## hexagonal Sc6CuSb2 (P-62m)
r2SCAN meta-GGA results
B0: 75 GPa

## TiSb2(110) on a cubic GeTe(100) substrate
r2SCAN+rVV10 results
shortest film–substrate distance: 2.69 Å
interface dipole (ID): 0.18 eV

## orthorhombic carborundum (Cmmm), +0.8% isotropic strain within the (001) plane
PET-OMat-S+D3(BJ) (machine-learned potential) results
atomic volume: 14.7 Å³ per atom
experiment: unstrained SiC (R3m): volume 10.34 Å³/atom (diffraction)

## rhombohedral RbBiSe2 (R-3m)
WC results
atomic volume: 31.4 Å³ per atom

## Ba5Ga4 (C2/m)
r2SCAN meta-GGA results
crystal density: 5.06 g cm⁻³

## Fe2Al2Si3 (C2/m)
r2SCAN meta-GGA results
atomic volume: 14.1 Å³ per atom

## monoclinic Cd3Se2S (Cc)
G₀W₀@r2SCAN (with r2SCAN's spin-orbit coupling added) results
calculated spin-orbit-corrected G0W0 minimum direct gap: 1.81 eV
calculated direct QP gap minus fundamental QP gap (G_0W_0, SOC included): 0.00 eV

## triclinic As2Te2S (P-1), 600 K
r2SCAN+rVV10 results
50% quantile of the κL-weighted phonon frequency distribution for a 100 nm grain size: 25 cm⁻¹
90% quantile of the κL-weighted phonon frequency distribution for a 100 nm grain size: 76 cm⁻¹

## Gd2CCl (R-3m)
r2SCAN meta-GGA results
mean Gd Bader volume: 18.0 Å³
mean C Bader volume: 18.9 Å³
mean Cl Bader volume: 26.2 Å³

## hexagonal Sr6GaN5 (P63/mcm), 300 K
r2SCAN meta-GGA results
lattice heat conductivity: 3.4 W m⁻¹ K⁻¹
lattice thermal conductivity κ_pure of isotopically pure material: 3.4 W m⁻¹ K⁻¹
lattice thermal conductivity at a grain size of 100 nm: 2.5 W m⁻¹ K⁻¹
phonon thermal diffusivity Dph: 1.9 mm²/s
CV/V: 1.75 MJ/(m³ K)
specific-heat-weighted anharmonic phonon linewidth in percent of frequency: 2.9

## corundum (aluminum(III) oxide), Zn(Al)–C(Al)
HSE06 hybrid DFT results
remark: another spin is within 0.1 eV
spin magnetic moment in the +3 charge state: 1 Bohr magnetons

## tetragonal BaAu2Sn2 (I4/mmm)
r2SCAN meta-GGA results
interband part of Im ε(ω) at a photon energy of 3 eV: 10
interband part of Im ε(ω) at a photon energy of 5 eV: 5.8

## trigonal Ga3Al2BAs6 (P3m1), +0.8% isotropic strain within the (0001) plane
PET-OMAD-S (machine-learned potential) results
lowest optical-branch frequency at the BZ center (negative for an imaginary mode): 38.88 cm⁻¹

## Cu3Sn2Sb2 (P-3m1)
r2SCAN meta-GGA results
net magnetic moment μ: 0.00 μB/atom

## trigonal MgZn2As2 (P-3m1)
HSE06 with spin–orbit coupling results
σaa/τ at zero doping and T = 300 K: 3.3e-05 ×10¹⁸ per Ω m s
σaa/τ at zero doping and T = 600 K: 0.029 ×10¹⁸ per Ω m s
σaa/τ at zero doping and T = 900 K: 0.36 ×10¹⁸ per Ω m s
undoped electrical conductivity over relaxation time along the c axis at 300 K: 3.6e-05 ×10¹⁸ per Ω m s
undoped electrical conductivity over relaxation time along the c axis at 600 K: 0.031 ×10¹⁸ per Ω m s
undoped electrical conductivity over relaxation time along the c axis at 900 K: 0.37 ×10¹⁸ per Ω m s

## rhombohedral LaIrP2 (R-3m)
HSE06 hybrid DFT results
calculated SOC-corrected band gap: 0.00 eV